DFT results

DFT (r2SCAN) gives BaSn (No. 63) a volume per atom of 40.0 A^3/atom. Experimentally, it has a volume of 38.53 Å³/atom (diffraction).
r2SCAN+U predicts that Sr3Fe2O5F2 (No. 139) has a volume per atom of 13.5 A^3/atom.
vdW-DF-cx predicts that InAlSb2 (No. 115) has a volume per atom of 32.5 A^3/atom.
DFT-PBE predicts that Ta2C (No. 58) (treated as non-magnetic) has a volume per atom of 13.9 A^3/atom. In the lab, Ta2C (P-3m1) shows a volume of 13.77 Å³/atom (293 K, diffraction).
DFT-PBEsol predicts that NiAs-type SnCu ((0001) plane strained biaxially by +2.4%) has a volume per atom of 19.0 A^3/atom. Experimentally, unstrained SnCu (P63/mmc) has a volume of 19.33 Å³/atom (diffraction).
DFT (LDA) predicts that BaCaP (Pnma) has a volume per atom of 33.4 A^3/atom.
DFT-PBE gives Ag2GaAlO4 (No. 164) a volume per atom of 11.9 A^3/atom.
r2SCAN+rVV10 gives stibioclaudetite (SbAsO3) a volume per atom of 15.9 A^3/atom. Measurements on it find a volume of 16.22 Å³/atom (diffraction).
DFT (r2SCAN) predicts that Cs2V5O13 (No. 107) has a volume per atom of 17.9 A^3/atom.
DFT-PBEsol predicts that Nb4RuSb4 (No. 87) has a volume per atom of 20.6 A^3/atom.
DFT-PBE predicts that rock-salt ZrC (No. 225) has a volume per atom of 13.2 A^3/atom. Experiment gives it a volume of 12.98 Å³/atom (298 K, diffraction).
r2SCAN+D4 gives C2N4S2 (No. 14) a volume per atom of 16.4 A^3/atom.
r2SCAN+rVV10 gives K2PtI4Cl2 (No. 139) a volume per atom of 33.6 A^3/atom.
DFT (r2SCAN) predicts that In2AlPAs2 (No. 119) has a volume per atom of 25.6 A^3/atom.
r2SCAN+U gives Fe2O3 (No. 62) a volume per atom of 11.1 A^3/atom. Measurements on Fe2O3 (R-3c) find a volume of 10.06 Å³/atom (diffraction).
DFT (r2SCAN) gives Hg6(B3O6)(BO3) (No. 146) a volume per atom of 16.6 A^3/atom.